Calculated properties

Calculations on BaHo2S4 (space group Pnma, orthorhombic) with HSE (remark: 4f levels left out) yield a computed band gap of 2.58 eV.
With r²SCAN, we obtain for La2Sc (space group P-62m, hexagonal) a computed band gap of 0.00 eV.
Calculations on Pr3BiO7 (space group Cmcm, orthorhombic) with HSE (remark: 4f levels left out) yield a computed band gap of 2.60 eV.
With HSE, we obtain for Ta4ZrVN6 (space group P-6, hexagonal) (on the lattice of Ta4NbVN6) a computed band gap of 0.00 eV.
Calculations on In2B3N5 (space group I-4m2, tetragonal) (at 2 GPa) with r2SCAN50+SOC yield a computed band gap of 4.83 eV.
Calculations on a (100)-oriented surface of W2CoPt (space group I4/mmm, tetragonal) (7.5 Å film) with HSE yield a computed band gap of 0.00 eV.
Calculations on La4NiGe3 (space group Pmm2, orthorhombic) with HSE yield a computed band gap of 0.00 eV.
Calculations on Pd8Au2Ge (space group C2/m, monoclinic) with r²SCAN yield a computed band gap of 0.00 eV.
Calculations on TiSi2N4 (space group P-3m1, trigonal) with HSE yield a computed band gap of 1.59 eV.
Calculations on Cu2Br3Cl (space group C2/m, monoclinic) with r2SCAN+U+rVV10 yield a computed band gap of 0.43 eV.
With HSE, we obtain for CaCF (space group C2/m) a computed band gap of 4.47 eV.
With BLYP, we obtain for RbCu2VS4 (space group Ama2, orthorhombic) a computed band gap of 1.14 eV. In the lab, it shows a band gap of 1.45 eV (optical measurement).